| Formula | Space group | System | Functional | Remark | Result | experiment |
|---|---|---|---|---|---|---|
| Cu$_7$La$_8$O$_{19}$ | C2/c | - | r2SCAN | - | minimum copper–oxygen bond distance d$_{min}$ 1.88 angstrom; minimum lanthanum–oxygen bond distance d$_{min}$ 2.35 angstrom | - |
| C19H14NOPS | P-1 | - | r2SCAN+rVV10 | - | minimum carbon–hydrogen bond distance d$_{min}$ 1.08 angstrom; minimum carbon–nitrogen bond distance d$_{min}$ 1.30 angstrom; nearest-neighbour C–C distance 1.38 angstrom; minimum phosphorus–oxygen bond distance d$_{min}$ 1.49 angstrom; minimum carbon–sulfur bond distance d$_{min}$ 1.73 angstrom | - |
| Hg4STe3 | P-43m | - | Stillinger-Weber (force field) | - | wavenumber of the lowest-lying optical phonon at the Brillouin zone centre (negative if imaginary) 53.36 cm^-1 | - |
| YScCSe | P63mc | - | r2SCAN | - | Pugh's ductility index (B/G) 1.49; longitudinal wave speed c$_L$ 6.46 km s⁻¹; transverse speed of sound 3.85 km s⁻¹; Debye velocity 4.26 km s⁻¹; Debye characteristic temperature 481 K; minimal lattice thermal conductivity (k$_{min}$) 1.1 W/(m K) | - |
| InMn$_2$AgS$_4$ | I$\bar{4}$2m | - | r2SCAN | - | net magnetic moment μ 0.0 Bohr magnetons per atom | - |
| AlWO$_4$ | Cmmm | (001) in-plane biaxial strain of +1.5% | optB88-vdW | - | electronic density of states near the Fermi level (within about 0.2 eV) 0.205 states/eV per atom | - |
| Mn$_{12}$Sm$_2$P$_7$ | P$\bar{6}$ | - | r2SCAN | - | lowest E$_f$ (antisite pair) 2.48 eV | - |
| VFeSe$_2$ | P$\bar{4}$m2 | T = 300 K | r2SCAN+rVV10 | metallic, and in good metals electrons carry most of the heat; the lattice part leaves out scattering by electrons, so may be too high | lattice thermal conductivity along the a axis 14 W/(m K); LTC along the b-axis 14 W/(m K); κ$_L$,c 1.9 W/(m K) | - |
| LuLaCN$_2$O$_2$ | P3m1 | - | HSE06+BSE | doubtful | electron–hole binding energy of the lowest direct excitonic state 0.753 eV; refractive index at 589 nm including excitonic effects 2.090 | - |
| hexagonal FeGe | - | - | LDA | - | net magnetic moment μ 0.6 Bohr magnetons per atom | FeGe (cubic B20, P213): saturation moment per atom 0.5 μB |
| Ir$_6$RhMn$_2$ | C2/m | - | r2SCAN | - | orbital-resolved DOS at E$_F$ for Mn 3d (eV⁻¹ per Mn atom) 0.50; orbital-resolved DOS at E$_F$ for Rh 4d (eV⁻¹ per Rh atom) 1.02; orbital-resolved DOS at E$_F$ for Ir 5d (eV⁻¹ per Ir atom) 0.89 | - |
| BaMgAl4CSe6 | F-43m | (110) surface | r2SCAN | - | specific surface energy 0.7 J m-2 | - |
| PtSr$_2$O$_4$ | I4$_1$/acd | - | r2SCAN | - | Pt 5d orbital occupancy per atom 7.6; occupied Pt 5d band centre relative to the VBM -3.96 eV; O 2p orbital occupancy per atom 5.1; occupied O 2p band centre relative to the VBM -3.00 eV | - |
| SrZnAsBr | R-3m | - | HSE06 | - | calculated smallest direct gap 1.35 eV; calculated SOC-corrected band gap 1.26 eV | - |
| CdBaS$_2$ | Pnma | - | r2SCAN+rVV10 shifted to the HSE06 gap | - | calculated excess of the optical onset over the energy gap 0.25 eV; direct absorption onset at α = 10 μm⁻¹ 3.59 eV; α$_{dir}$(589 nm) 0.00 per μm; ideal solar cell efficiency for a 0.5 μm thick absorber with direct absorption only 6.3 % | - |
| (101)-oriented Fe$_2$LaP$_2$ surface | I4/mmm | P-terminated, with Fe beneath | r2SCAN | - | half the trace of the surface stress tensor (tensile positive) -0.1 N/m | - |
| SnInNb$_6$ | P$\bar{4}$m2 | (2,2) superlattice | PBEsol | - | cell volume per atom 18 A^3/atom | - |
| film of orthorhombic YCuS$_2$ (100) on cubic ZnTe (100) | - | - | r2SCAN+rVV10 | - | separation work 0.416 J m-2; shortest nearest-neighbour distance across the interface 2.34 angstrom; interface dipole -0.252 eV | - |
| PtBiTeO$_6$ | P$\bar{3}$1c | - | r2SCAN | - | Te 5s orbital occupancy per atom 1.0; occupied Te 5s band center relative to the Fermi level -11.27 eV; Te 5p orbital occupancy per atom 1.4; occupied Te 5p band center relative to the Fermi level -8.03 eV; O 2p orbital occupancy per atom 4.8; occupied O 2p band center relative to the Fermi level -5.55 eV | - |
| Np$_2$BaRb$_2$O$_7$ | I4/mmm | - | r2SCAN+U | - | energy above the convex hull 12 meV/atom; ρ$_{calc}$ 6.84 g/cm³ | - |
| RuV$_2$Nb | P4/mmm | - | r2SCAN | - | formation enthalpy -0.2 eV atom⁻¹ | - |
| (10$\bar{1}$1)-oriented NiAs-type ScTe surface | P6$_3$/mmc | - | r2SCAN | - | E$_{vac}$ − E$_F$ 2.6 eV | - |
| NiTi$_3$ | Pm$\bar{3}$n | - | r2SCAN | - | V$_{zz}$ at the Ti nucleus 6.82 ×10²¹ V/m²; EFG asymmetry parameter η at the Ti site 0.06; absolute value of eQV_zz/h at the titanium nucleus 40.7 MHz; position of the highest-frequency peak in the titanium NQR spectrum 8.72 MHz; V$_{zz}$ at the Ni nucleus -0.18 ×10²¹ V/m²; EFG asymmetry parameter η at the Ni site 0.62 | - |
| NdPd2Sn2 | P4/nmm | (112) surface | r2SCAN | - | specific surface energy 1.0 J m-2 | - |